Task: estimate the r²SCAN+rVV10 result for Rb<sub>2</sub>In<sub>2</sub>Sb<sub>2</sub>O (C2/m).
Answer: EFG V<sub>zz</sub> (Rb) -1.62 ×10²¹ V/m², quadrupole asymmetry parameter for rubidium 0.81, Rb quadrupolar coupling magnitude 5.23 MHz, highest NQR transition frequency for Rb 2.89 MHz, EFG V<sub>zz</sub> (In) 3.45 ×10²¹ V/m² and quadrupole asymmetry parameter for indium 0.27

Q: What does DFT (r2SCAN) give for Mo<sub>38</sub>Ni<sub>10</sub>Ta<sub>52</sub> metallic glass (remark: a learned potential made the glass; some cells are partly ordered)?
A: The density ρ is 13.5 g/cm³.

Task: estimate the DFT (r2SCAN) result for NaBa2TcN4 (Pmmn).
Answer: Ba quadrupolar coupling magnitude 68.8 MHz, highest NQR transition frequency for Ba 38.1 MHz, EFG V<sub>zz</sub> (Tc) -5.91 ×10²¹ V/m², quadrupole asymmetry parameter for technetium 0.11, Tc quadrupolar coupling magnitude 18.4 MHz and highest NQR transition frequency for Tc 3.07 MHz

Task: estimate the DFT (r2SCAN) result for Rb<sub>2</sub>ZnSn (Cmcm).
Answer: energy offset between the first and second valence bands 0.53 eV

Task: estimate the DFT (r2SCAN) result for YCo<sub>6</sub>P<sub>4</sub> (P-6m2).
Answer: shortest Co–P distance 2.22 Å and shortest Y–P distance 2.77 Å

Q: What does Stillinger-Weber (force field) give for HgZn<sub>2</sub>S<sub>2</sub>Te (P3m1)?
A: The VRH shear modulus G is 28.02 GPa, the VRH Young's modulus is 76.22 GPa, the elastic constant C<sub>11</sub> is 146.2 GPa, the elastic constant C<sub>12</sub> is 79.57 GPa, the elastic constant C<sub>13</sub> is 65.02 GPa and the elastic constant C<sub>33</sub> is 116.2 GPa.

Task: estimate the hybrid DFT (HSE06) result for the (100) surface of BaLu2O4 (Fd-3m) (ending in half a plane of Ba over 2 O, from the bulk band edges).
Answer: surface ionization energy 5.03 eV

Q: What does DFT (r2SCAN) give for GdHfN<sub>2</sub> (R-3m)?
A: The number of 5d electrons per gadolinium atom in filled states is 1.7, the occupied Gd 5d band centre relative to E<sub>F</sub> is -3.75 eV, the number of 4f electrons per gadolinium atom in filled states is 7.1, the occupied Gd 4f band centre relative to E<sub>F</sub> is -4.96 eV, the number of 5d electrons per hafnium atom in filled states is 2.1 and the occupied Hf 5d band centre relative to E<sub>F</sub> is -4.46 eV.

Task: estimate the HSE06, on the structure from r²SCAN+U, of the electrons alone, at long wavelengths result for In<sub>2</sub>V<sub>2</sub>O<sub>7</sub> (Fd-3m).
Answer: refraction index 2.469 and Δn 0.000

Task: estimate the r²SCAN+rVV10 result for Ba<sub>4</sub>TiP<sub>4</sub> (P4<sub>2</sub>/nmc).
Answer: atomic volume 31.8 Å³ per atom
As measured, Ba4TiP4 (P-43n) has a volume of 31.70 Å³/atom (diffraction).

Q: What does DFT-PBEsol give for ordered HgSn<sub>0.5</sub>Ge<sub>0.5</sub>As<sub>1.5</sub>P<sub>0.5</sub> (P1)?
A: The formation energy from the elements is 0.02 eV/atom.

Q: What does DFT (r2SCAN) give for VMo6 (R-3m)?
A: The plasma frequency is 7.02 eV, the square root of the mean-square Fermi velocity is 7.57 ×10⁵ m/s, the figure of merit ρ<sub>0λ</sub> is 8.01 ×10⁻¹⁶ Ω m², the minimum plasma frequency is 6.99 eV, the maximum plasma frequency is 7.07 eV and the ρ<sub>0λ</sub> along the best axis is 7.79 ×10⁻¹⁶ Ω m².

Q: What does r²SCAN and r²SCAN+rVV10 give for Rb<sub>2</sub>Te<sub>2</sub> (P-62m)?
A: The max. polar LO freq. is 112 1/cm.

Task: estimate the DFT (r2SCAN) result for MgInGa<sub>14</sub> (Amm2).
Answer: atomic volume 18.9 Å³ per atom

Task: estimate the DFT-PBEsol result for niobium gallium carbide(11-20) surface (R-3m) (t<sub>film</sub> = 6.2 Å).
Answer: γ<sub>surf</sub> 2.63 J m⁻²

Q: What does r²SCAN+U give for ZnV<sub>2</sub>O<sub>4</sub> (P1)?
A: The atomic volume is 10.7 Å³ per atom.
In experiments on ZnV2O4 (Fd-3m), the volume is 10.62 Å³/atom (diffraction).